DFT results

DFT (PBEsol) gives gallium phosphide (GaP) (P4$_{2}$/mnm) a lowest optical-branch frequency at the BZ center (negative for an imaginary mode) of 18.47 1/cm, an isotropically averaged linear thermal expansion coefficient (TEC) at 300 K of 4.482 ppm/°C, a Gruneisen gamma at 300 K of 0.602, a C$_{p}$ at 300 K of 43.98 J/(mol K) and an entropy at 298.15 K of 54.02 J/(mol K). Experimentally, GaP (F-43m) has a Grüneisen parameter of 0.76 (high-temperature value, thermal expansion), a heat capacity of 44.11 J/(mol K) (298.15 K) and a standard entropy of 53.2 J/(mol K) (298 K). Experimentally, GaP (zincblende, F-43m) has a linear thermal expansion coefficient of 5.3 10⁻⁶/K (300 K).
DFT (r2SCAN) predicts that indium sulfide (In2S3) (C2/m) has a lowest optical-branch frequency at the BZ center (negative for an imaginary mode) of 42.84 1/cm, an isotropically averaged linear thermal expansion coefficient (TEC) at 300 K of 15.84 ppm/°C, a Gruneisen gamma at 300 K of 1.394, a C$_{p}$ at 300 K of 118.00 J/(mol K) and an entropy at 298.15 K of 165.35 J/(mol K). Experimentally, In2S3 (I41/amd) has a heat capacity of 118 J/(mol K) (298.15 K) and a standard entropy of 163.7 J/(mol K) (298 K). Experimentally, In2S3 (tetragonal beta, ordered-vacancy defect spinel, I41/amd) has a linear thermal expansion coefficient of 11.7 10⁻⁶/K (in the basal plane, 309 to 704 K, temperature-dependent synchrotron powder XRD).
DFT (PBEsol) gives O$_{8}$Si$_{3}$Sn (Pmmm) a lowest optical-branch frequency at the BZ center (negative for an imaginary mode) of 133.6 1/cm, an average high-frequency dielectric constant of 3.757, an isotropically averaged linear thermal expansion coefficient (TEC) at 300 K of 4.873 ppm/°C, a Gruneisen gamma at 300 K of 1.259, a C$_{p}$ at 300 K of 192.8 J/(mol K) and an entropy at 298.15 K of 144.8 J/(mol K).
PET-OMAD-S (machine-learned potential) predicts that niobium monoboride (NbB) (Pnma) has a lowest optical-branch frequency at the BZ center (negative for an imaginary mode) of 189.1 1/cm, an isotropically averaged linear thermal expansion coefficient (TEC) at 300 K of 6.188 ppm/°C, a Gruneisen gamma at 300 K of 1.528, a C$_{p}$ at 300 K of 37.82 J/(mol K) and an entropy at 298.15 K of 33.92 J/(mol K). In the lab, NbB (Cmcm) shows a standard entropy of 8.91 cal/(mol K) (298 K). In the lab, NbB (δ, CrB type, Cmcm) shows a linear thermal expansion coefficient of 12.9 10⁻⁶/K.
DFT (PBEsol) gives Sc2S3 (R-3c) a lowest optical-branch frequency at the BZ center (negative for an imaginary mode) of 105.5 1/cm, an isotropically averaged linear thermal expansion coefficient (TEC) at 300 K of 7.288 ppm/°C, a Gruneisen gamma at 300 K of 1.051, a C$_{p}$ at 300 K of 113.55 J/(mol K) and an entropy at 298.15 K of 135.85 J/(mol K). As measured, Sc2S3 (Fddd) has a standard entropy of 29.5 cal/(mol K) (298 K).
DFT (PBEsol) predicts that GePdTi (Pnma) has a lowest optical-branch frequency at the BZ center (negative for an imaginary mode) of 86.99 1/cm, an isotropically averaged linear thermal expansion coefficient (TEC) at 300 K of 9.588 ppm/°C, a Gruneisen gamma at 300 K of 1.888, a C$_{p}$ at 300 K of 71.52 J/(mol K) and an entropy at 298.15 K of 91.47 J/(mol K).
DFT (r2SCAN) predicts that PdSr$_{2}$ (Fm-3m) has a lowest optical-branch frequency at the BZ center (negative for an imaginary mode) of 98.91 1/cm, a C$_{p}$ at 300 K of 75.33 J/(mol K) and an entropy at 298.15 K of 145.41 J/(mol K).
DFT (r2SCAN) gives RuTa$_{2}$W (F-43m) a lowest optical-branch frequency at the BZ center (negative for an imaginary mode) of 153.7 1/cm, an isotropically averaged linear thermal expansion coefficient (TEC) at 300 K of 5.844 ppm/°C, a Gruneisen gamma at 300 K of 1.861, a C$_{p}$ at 300 K of 97.72 J/(mol K) and an entropy at 298.15 K of 138.04 J/(mol K).
DFT (PBEsol) predicts that O$_{4}$SiSn (P2$_{1}$/c) has a lowest optical-branch frequency at the BZ center (negative for an imaginary mode) of 137.6 1/cm, an isotropically averaged linear thermal expansion coefficient (TEC) at 300 K of 5.309 ppm/°C, a Gruneisen gamma at 300 K of 1.207, a C$_{p}$ at 300 K of 101.64 J/(mol K) and an entropy at 298.15 K of 82.74 J/(mol K).
DFT (PBEsol) predicts that half-Heusler LuNiSb (at 4 GPa) has a lowest optical-branch frequency at the BZ center (negative for an imaginary mode) of 170.8 1/cm, an isotropically averaged linear thermal expansion coefficient (TEC) at 300 K of 8.723 ppm/°C, a Gruneisen gamma at 300 K of 1.582, a C$_{p}$ at 300 K of 72.06 J/(mol K) and an entropy at 298.15 K of 103.08 J/(mol K).
DFT (PBEsol) predicts that tetragonal zirconia (ZrO2) has a lowest optical-branch frequency at the BZ center (negative for an imaginary mode) of 117.5 1/cm, an isotropically averaged linear thermal expansion coefficient (TEC) at 300 K of 10.29 ppm/°C, a CTE perpendicular to c at 300 K of 8.940 ppm/°C, a linear expansion coefficient α$_{∥c}$ at 300 K of 13.00 ppm/°C, a Gruneisen gamma at 300 K of 2.017 and a C$_{p}$ at 300 K of 57.96 J/(mol K). When it is measured, the linear thermal expansion coefficient is 10 10⁻⁶/K (tetragonal, ceramic, yttria-stabilised (Y-TZP)), the linear thermal expansion coefficient is 11.4 10⁻⁶/K (tetragonal, along c, yttria-stabilised) and the heat capacity is 51.6 J/(mol K) (tetragonal, ceramic, 298 K).
DFT (PBEsol) gives MoSiZr (Pnma) a lowest optical-branch frequency at the BZ center (negative for an imaginary mode) of 130.8 1/cm, an isotropically averaged linear thermal expansion coefficient (TEC) at 300 K of 6.080 ppm/°C, a Gruneisen gamma at 300 K of 1.547, a C$_{p}$ at 300 K of 67.80 J/(mol K) and an entropy at 298.15 K of 75.81 J/(mol K).